As measured, Ti3O5(OH)2 (layered trititanate, C2/m) has a band gap of 3.65 eV (nanostructure, UV-vis diffuse reflectance). B3LYP gives Ti₃O₅(OH)₂ (hydrogen trititanate) [No. 12] (structure relaxed with r2SCAN+rVV10) a computed band gap of 5.03 eV. a hybrid's calculation of manganese's light (HSE06 ΔSCF on r2SCAN+U's structure, scaled to measurement) gives CaBiS₂I [No. 12] an energy of Mn²⁺'s emission of 1.939 eV.